In the gas phase, chromium (Cr) has an electron affinity of 0.68 eV as a free atom. The electron affinity of thorium (Th) is 0.61 eV. The electron affinity of scandium (Sc) is 0.18 eV. For titanium (Ti), the electron affinity is 0.076 eV. What is the electron affinity of cadmium (Cd)? It is zero or negative, since the atom doesn't bind an extra electron. The electron affinity of beryllium (Be) is not positive, as its atom forms no stable anion. The measured electron affinity of rhodium (Rh) is 1.14 eV. Tables give the electron affinity of iridium (Ir) as 1.56 eV. The electron affinity of thallium (Tl) is 0.32 eV. The measured electron affinity of neodymium (Nd) is 0.097 eV.